r2SCAN run on rhombohedral Pr₃Pt₈Pb (No. 160) finished: B0 = 148 GPa
r2SCAN shifted to the HSE06 gap run on cubic TiTcRhGe (No. 216) finished: long-wavelength limit of the optical refractive index n∞ = 5.22, optical dielectric constant = 27.2, RI at 589 nm = 6.03, energy at which direct absorption first reaches 1 per micrometre = 0.68 eV, computed blueshift of the absorption onset from the bandgap = 0.07 eV, energy at which direct absorption first reaches 10 per micrometre = 1.59 eV
r2SCAN run on orthorhombic NaOsO₃ (No. 62) finished: B/G ratio = 1.69, longitudinal acoustic velocity = 6.11 km/s, transverse wave speed cT = 3.51 km/s, average sound speed v_avg = 3.90 km/s, Debye temperature θD = 525 K, theoretical minimum κL = 1.5 W m⁻¹ K⁻¹ [experiment: Debye temperature 462 K (from the low-temperature heat capacity, on a compressed powder)]
vdW-DF3-opt1 run on tetragonal Zr₂WGe₂ (No. 127) finished: cell volume per atom = 17.5 Å^3/atom
the Boltzmann equation for a metal (on r2SCAN's electron-phonon coupling, with PBEsol's spin-orbit correction) run on Sc3PtAl3Ge2 (P-62m) finished: electron λ_mfp (300 K, r2SCAN, any SOC correction applied) = 4.3 nm, ρph(300 K) from r2SCAN with any SOC correction = 60.12 μΩ·cm, ρ(300 K) for 8 nm × 8 nm wire (r2SCAN, SOC-corrected where applicable) = 70.8 μΩ·cm, τ_Drude (300 K, r2SCAN, SOC-corrected where applicable) = 8.4 fs, resistivity anisotropy ρ_max/ρ_min = 1.61, smallest principal value of the phonon-limited resistivity tensor at 300 K = 52.50 μΩ·cm
r2SCAN+rVV10 run on Cs2Tl12O7 (P-3) finished: cell volume per atom = 24.6 Å^3/atom
r2SCAN run on orthorhombic CaPtO₃ (No. 62), at T = 300 K finished: lattice thermal conductivity = 5.0 W m⁻¹ K⁻¹, kL (no isotope scattering) = 5.0 W m⁻¹ K⁻¹, polycrystalline lattice thermal conductivity (100 nm grain size) = 3.7 W m⁻¹ K⁻¹, thermal diffusivity of the lattice = 1.8 mm²/s, volumetric specific heat at constant volume = 2.78 MJ/(m³ K), heat-capacity-weighted anharmonic linewidth (% of frequency) = 3.5
r2SCAN run on rhombohedral TlAgZn₂O₄ (No. 166) finished: weight loss as zinc in the first decomposition step = 6.4 %
HSE06 + spin-orbit coupling run on tetragonal In₂TeSe₂ (No. 109), hole transport finished: maximum power factor per unit relaxation time (PF/τ) at 300 K = 3.7 ×10¹⁰ W/(m K² s), maximum power factor per unit relaxation time (PF/τ) at 600 K = 8.4 ×10¹⁰ W/(m K² s), maximum power factor per unit relaxation time (PF/τ) at 900 K = 12 ×10¹⁰ W/(m K² s)
r2SCANh run on tetragonal Sr₂BaBN₃ (No. 123) finished: computed minimum direct band gap = 1.023 eV
r2SCAN+rVV10 run on MgNb₂O₆(100) (Pbcn) with a TaO₂(100) (P4₂/mnm) overlayer finished: minimum distance across the interface d_min = 2.03 angstrom, interface dipole potential step ΔV = 2.53 eV
r2SCAN+rVV10 run on amorphous Sn34Al32In20Ga14 oxide (remark: a learned potential made the glass) finished: ion-clamped dielectric constant = 3.78, static permittivity εs = 12.7
SCAN+rVV10 run on rhombohedral CsSrBr₃ (112̄0) surface (No. 161), 16.7 Å thick finished: surface IP = 6.86 eV
r2SCAN+rVV10 with HSE06 band edges run on orthorhombic Ba₅Sb₄ (No. 64), oxygen on the antimony site (O_Sb), position 8d, fractional coordinates 0.2, 0, 0, growth limit with the lowest E_form for this defect finished: formation energy with the Fermi level at midgap = 1.82 eV
HSE06 run on ordered Si₀.₅Ge₀.₅, lanthanum hopping between interstitial positions, ordered zinc-blende, q = +3 (remark: In r2SCAN, at the highest saddle, a mostly empty level lies below the host's valence edge, so the defect may not quite hold this charge there; At the highest saddle the closed shell isn't the lowest electronic state) finished: 3D migration barrier = 1.39 eV
MS-B86bl run on tetragonal TaTi₅C₃N₃ (No. 99) finished: cell volume per atom = 10.1 Å^3/atom
r2SCAN+rVV10 run on orthorhombic TlSrBr₂Cl (No. 63) finished: Cl NQCC (absolute value) = 1.86 MHz, maximum chlorine nuclear quadrupole resonance (NQR) frequency = 0.932 MHz
r2SCAN shifted to the HSE06 gap run on 2H-AuAlO2 (P63/mmc) finished: computed blueshift of the absorption onset from the bandgap = 0.86 eV, energy at which direct absorption first reaches 10 per micrometre = 2.72 eV, direct contribution to the absorption coefficient at 589 nm = 0.00 per μm, ideal solar cell efficiency for a 0.5 μm thick absorber with direct absorption only = 6.1 %
r2SCAN + spin-orbit coupling run on ε-TaN (No. 189), hole transport (remark: The undoped crystal's own electrons and holes change the coefficient by 10 μV/K or more up to 10²⁰ per cm³ at 300 K, up to 10²¹ at 600 K and up to 10²¹ at 900 K, and the second set's often at heavier doping and lower temperature too. Those values, of which some even have their sign reversed, hang on the overlap, and on giving electrons and holes the same relaxation time. r2SCAN can close a real gap. HSE06 gives these bands no gap) finished: Seebeck coefficient S at T = 300 K and doping concentration 1e+18 cm⁻³ = -1 μV K⁻¹, Seebeck coefficient S at T = 300 K and doping concentration 1e+19 cm⁻³ = -1 μV K⁻¹, Seebeck coefficient S at T = 300 K and doping concentration 1e+20 cm⁻³ = -1 μV K⁻¹, Seebeck coefficient S at T = 300 K and doping concentration 1e+21 cm⁻³ = 0 μV K⁻¹
r2SCANh run on orthorhombic La₂ZrS₅ (No. 62) finished: cell volume per atom = 22.1 Å^3/atom [experiment: volume 21.71 Å³/atom (100 K, diffraction)]
HSEsol run on Sr2Pt3AuAs4 (P-4m2), neutral Sr-on-Pt antisite (4-fold site), 40-atom cell finished: electronic DOS in a window of about ±0.4 eV centered on the Fermi energy = 0.265 states/eV per atom
r2SCAN+rVV10 with HSE06 band edges run on R-3m RbYS2(0001) on R-3m NaHoS2(0001) (remark: 4f levels left out) finished: valence band step from NaHoS₂ to RbYS₂ = -0.09 eV, conduction band step from NaHoS₂ to RbYS₂ = 0.02 eV
r2SCAN+U run on Rb3MnF5 (I4/mcm) finished: average electron effective mass = 0.56 m_e
HSE06 run on cubic Sr₄Ga₆O₁₂Te (No. 217) finished: lowest zone-center optical phonon frequency (negative if imaginary) = -25.75 cm⁻¹